Q: What does r2SCAN give for Ni₃Co₄V₂ (No. 12)?
A: The local magnetic moment on V is -0.89 μ_B.

Task: estimate the r²SCAN+rVV10 result for MnBa₂S₄ (No. 62) (remark: metallic, and in good metals electrons carry most of the heat).
Answer: bulk-to-shear modulus ratio 2.33, longitudinal speed of sound 3.99 km/s, shear-wave speed c_s 2.09 km/s, mean sound speed 2.33 km/s, Debye temp. 236 K and glass limit of κ_lat 0.52 W m-1 K-1

Task: estimate the r2SCAN result for Rh₃Mg₂Sc (No. 164).
Answer: volume per atom 15 Å³ per atom

Q: What does PBE0 give for W on In's site next to Zn on Ga's site in InGaZnO4 (P2/m) (an ordered alloy)?
A: The double donor level (2+/+) above E_v is 2.73 eV and the donor level (+/0) above E_v is 3.28 eV.

Task: estimate the HSE06 result for zinc sulfide (No. 156) (-2% biaxial strain in the (10-10) plane).
Answer: calculated bandgap 3.5 eV
In the lab, unstrained ZnS (phase not stated) shows a band gap of 3.54 eV (bulk).

Q: What does PET-OMat-S (machine-learned potential) give for FeCo2Ga (Fm-3m)?
A: The lowest zone-center optical phonon frequency (negative if imaginary) is 209.3 1/cm.

Task: estimate the isotropic Eliashberg theory in r²SCAN result for In₈CuMo₂ (No. 123) (spin-orbit: if heavy).
Answer: superconducting transition temperature from isotropic Eliashberg theory 0.0 K

Q: What does r2SCAN give for SrLa2MgRu (P4/mmm)?
A: The electron population outside the atomic regions per formula unit is 0.14.

Q: What does r2SCAN give for Zn4P6N12Te (I-43m)?
A: The ΔE_f is -0.7 eV per atom.

Q: What does r2SCAN give for yttrium phosphide (No. 221)?
A: The ΔE_f is -1.3 eV per atom.
When YP (NaCl type, Fm-3m) is measured, the formation enthalpy is -73.7 kcal/mol.

Q: What does r²SCAN with HSE06 band edges give for a Ni-for-Ag substitution in AuAgO₂ (No. 14)?
A: The N_unpaired (q = +1) is 2 and the N_unpaired (q = 0) is 1.

Task: estimate the r²SCAN+U result for BaCu4TiO(PO4)4 (P4/nmm).
Answer: energy above the convex hull 0.0 meV/atom and density 4.18 g/cm³

Task: estimate the the study of a defect (r²SCAN, against HSE06's band edges) result for a Li-for-Zn substitution in zinc uranate (No. 60).
Answer: E_f(defect) at E_F = (E_V + E_C)/2 for the most favorable chemical potentials 0.44 eV

Task: estimate the r2SCAN result for TlNbAs₂O₈ (No. 164).
Answer: r2SCAN-calculated gap in the absence of spin-orbit effects 3.01 eV

Task: estimate the r²SCAN+U result for MnZn₂Rb₃F₉ (No. 164).
Answer: electron density-of-states effective mass 0.47 m₀, effective density of states in the conduction band at 300 K 8.2e+18 cm⁻³, energy offset of the next same-spin conduction band 1.78 eV, hole effective mass 2.5 m₀, hole DOS mass m_dh 4.1 m₀ and valence-band effective DOS at 300 K 2.1e+20 cm⁻³

Q: What does r²SCAN+rVV10 give for rock salt yttrium antimonide (No. 225)?
A: The density is 5.92 g/cm³, the formation energy with respect to competing phases is -293 meV/atom, the E_coh per atom is 4.97 eV per atom and the total density of states (TDOS) at E_F is 0.11 per eV per atom.
When YSb (Fm-3m) is measured, the density is 5.97 g/cm³ (cubic) and the cohesive energy is 911 kJ/mol (heats of formation).

Task: estimate the r²SCAN+U result for VNpBaO₆ (No. 149).
Answer: local magnetic moment on Np 1.20 μ_B, local magnetic moment on V 0.75 μ_B and local magnetic moment on O -0.07 μ_B

Q: What does PBEsol give for IrBaAs₂ (No. 166)?
A: The elastic tensor component C13 is 64.73 GPa, the elastic tensor component C33 is 98.56 GPa, the elastic tensor component C44 is 48.88 GPa, the isotropically averaged Drude plasma energy is 4.186 eV, the Drude ħω_p (ab-plane component) is 4.639 eV and the c-axis unscreened plasma energy is 3.087 eV.

Q: What does r2SCAN give for Ni3Sn-type Rh₃Mo(10-10) surface?
A: The work function is 4.8 eV.

Task: estimate the r²SCAN+rVV10 result for Y₅SiTe₅ (No. 12).
Answer: perceptual lightness L* 61, redness (a*) 0.00, CIELAB b* -6 and chroma C* 6

Task: estimate the HSE06 result for In2AlP3 (Imm2).
Answer: ΔE_f -0.5 eV per atom

Task: estimate the r2SCAN result for Al₂InNAs₂ (No. 44) (-1.5% biaxial strain in the (100) plane).
Answer: lowest zone-center optical phonon frequency (negative if imaginary) 104.7 1/cm

Q: What does r2SCAN give for tavorite LiMgSO₄F?
A: The volume per atom is 11 Å³ per atom.

Q: What does r2SCAN give for AuKCO₃ (No. 73)?
A: The energy above the convex hull is 0.0 meV/atom, the E_coh per atom is 4.76 eV per atom, the density is 5.66 g/cm³ and the formation energy E_f calculated with spin–orbit coupling (SOC) is -1.350 eV per atom.

Q: What does r2SCAN give for copper(III) fluoride (No. 182) (at 600 K)?
A: The median mean free path Λ of thermal energy carriers is 16 nm, the median group velocity v_g of the heat carriers is 3.0 km/s and the median heat-carrier lifetime is 4.9 ps.

Task: estimate the LC-ωPBE result for demicheleite-(I) (bismuth sulfoiodide) (on the r2SCAN+rVV10 structure).
Answer: calculated minimum direct band gap 6.89 eV
Experiment gives it a smallest direct gap of 1.63 eV (room-temperature photoluminescence peak).

Task: estimate the r²SCAN with HSE06 band edges result for a vacancy on the Be sublattice in Sn₂ZnBeAs₄ (No. 82) (in the growth that favours it most).
Answer: defect formation energy at the valence band maximum (q = +3) 2.49 eV, defect formation energy at the valence band maximum (q = +1) 1.52 eV, defect formation energy at the valence band maximum (q = 0) 1.65 eV, defect formation energy at the valence band maximum (q = -1) 2.07 eV and defect formation energy at the valence band maximum (q = -2) 2.27 eV

Task: estimate the r2SCAN result for ZnAuAg₂Mg₂Sc₂(001) surface (No. 115) (outermost layer AgAu, subsurface ScMg and, on the other side, outermost layer ScMg, subsurface AgZn).
Answer: mean E_surf 1.41 J m-2 and mean surface stress (f_xx + f_yy)/2 (tension positive) 1.3 N/m

Task: estimate the r2SCAN result for MgZn4Sn (F-43m).
Answer: real part ε_1 of the complex permittivity for 633 nm light -48 and ε_2 at 633 nm 19

Q: What does PBEsol give for CuBe₃Se₂Te₂ (No. 5)?
A: The calculated bandgap is 0.0 eV.

Task: estimate the r2SCAN result for PtCa₂Si₂ (No. 12).
Answer: bare Drude plasma energy 3.48 eV, smallest eigenvalue of the unscreened plasma frequency tensor 2.13 eV, lowest plasmon frequency 14.36 eV, solar absorptance α_s (opaque) 52 %, luminous transmittance T_lum for a 10 nm thin film 35 % and width of the hyperbolic region 0.00 eV

Q: What does HSE06 give for ScCu₅S₄ (No. 71)?
A: The calculated minimum direct band gap is 1.50 eV and the calculated band gap with SOC is 1.50 eV.